## SnTe (B1, Fm-3m, 8 atoms per cell)
Experimental results
volume of the unit cell: 251.8 Å³, or 31.48 Å³ per atom

## GaFe3Te2 (P63/mmc, 12 atoms per cell, single crystal, X-ray diffraction)
Experimental results
volume of the unit cell: 232.8 Å³, or 19.40 Å³ per atom

## U2IrC2 (I4/mmm, Z = 2, diffraction)
Experimental results
volume of the unit cell: 151.2 Å³, or 15.12 Å³ per atom

## BaCeO3 (Pnma, 20 atoms per cell, diffraction)
Experimental results
volume of the unit cell: 342.2 Å³, or 17.11 Å³ per atom

## DyCrWO6 (polar orthorhombic, ordered Cr/W, Pna21, Z = 4, powder, 300 K, Pna2_1 setting, diffraction)
Experimental results
volume of the unit cell: 412.8 Å³, or 11.47 Å³ per atom

## Co2FeSi (L2_1 full-Heusler, Fm-3m, 16 atoms per cell)
Experimental results
volume of the unit cell: 180.1 Å³, or 11.25 Å³ per atom

## AgGaSe2 (chalcopyrite, I-42d, Z = 4, 298 K)
Experimental results
volume of the unit cell: 390.4 Å³, or 24.40 Å³ per atom

## CaCO3 (P3221, 90 atoms per cell, diffraction)
Experimental results
volume of the unit cell: 1113 Å³, or 12.36 Å³ per atom